[r2SCAN, of the electrons alone, at long wavelengths] Li2WO4 (space group I-4): refr. index = 1.643, refractive index anisotropy (Δn) = 0.065 [lab value: Li2WO4 (R-3): refractive index 1.658 (powder, at 589 nm, in the basal plane, grain immersion)]
[HSE06, of the electrons alone, at long wavelengths] corundum-type Mg4Nb2O9: refr. index = 1.906, refractive index anisotropy (Δn) = 0.020